Within r2SCAN+U, FeScF5 (P2_1/c, monoclinic) is found to have a volume per atom of 14.4 A^3/atom.

Within r²SCAN, Zr5Al3C2 (P2_1/m, monoclinic) is found to have a volume per atom of 17.2 A^3/atom.

Within LAK, AuAg (R-3m) is found to have a volume per atom of 19.2 A^3/atom.

Within MACE-MPA-0 (machine-learned potential), SbGaSO6 (P312, trigonal) is found to have a volume per atom of 11.1 A^3/atom.

HfO2 (C2/m, monoclinic) was studied in PBEsol, where its volume per atom equals 14.4 A^3/atom. As measured, HfO2 (P21/c) has a volume of 11.53 Å³/atom (diffraction).

Al4CO4 (I-4, tetragonal) was studied in HSE06, where its volume per atom equals 11.7 A^3/atom. In experiments on Al4CO4 (Cmc21), the volume is 12.46 Å³/atom (diffraction).

CoPtNi (P3m1, trigonal) ((11-20) plane strained biaxially by +3%) was studied in EAM (force field), where its volume per atom equals 12.6 A^3/atom.

Within OFR2, PtTe (R3m, rhombohedral) is found to have a volume per atom of 22.2 A^3/atom. Experiment gives PtTe (P63/mmc) a volume of 19.93 Å³/atom (diffraction).

Within r²SCAN, ordered PbS0.2Se0.8 (I4/mmm, tetragonal) is found to have a volume per atom of 28.9 A^3/atom.

Within r²SCAN, Cu2PdGeSe4 (I-42m) is found to have a volume per atom of 21.7 A^3/atom.

Ti4ON (I41md) was studied in r²SCAN, where its volume per atom equals 12.2 A^3/atom.

Ti5Co4Pt (P4/mmm) was studied in r²SCAN, where its volume per atom equals 13.8 A^3/atom.

Within HSE06, BaZnO2 (Cmcm, orthorhombic) ((010) plane strained biaxially by +1%) is found to have a volume per atom of 15.7 A^3/atom. Experiment gives unstrained BaZnO2 (P3121) a volume of 16.84 Å³/atom (diffraction).

CuGeSiP3 (Cm, monoclinic) was studied in PBEsol, where its volume per atom equals 18.3 A^3/atom.

Within r²SCAN, Ag2(O2)F3 (P-1, triclinic) is found to have a volume per atom of 13.9 A^3/atom.

PtNi2Ge4 (R-3m, rhombohedral) ((0001) plane strained biaxially by +2.4%) was studied in optPBE-vdW, where its volume per atom equals 16.7 A^3/atom.

Within r²SCAN, AuRu(PO4)2 (P-1) is found to have a volume per atom of 12.8 A^3/atom.

Ti3CrIr2 (P4/mmm, tetragonal) was studied in r²SCAN, where its volume per atom equals 14.5 A^3/atom.

Cs4SBrF (P21/m) was studied in r2SCAN+rVV10, where its volume per atom equals 40.7 A^3/atom.

Within r²SCAN, EuNi3N3 (P6/mmm) is found to have a volume per atom of 12.0 A^3/atom.

Ca2Sc2Bi2S (I4/mmm, tetragonal) was studied in r2SCAN+rVV10, where its volume per atom equals 27.2 A^3/atom.

Ca2CdZnSe2S2 (Pmm2) (1 + 1 superlattice) was studied in HSE06, where its volume per atom equals 28.5 A^3/atom.

Within r²SCAN, La2Co3PtAs4 (P-4m2) is found to have a volume per atom of 17.4 A^3/atom.

Within rVV10, Mn3FeCo4 (P4/mmm) is found to have a volume per atom of 11.8 A^3/atom.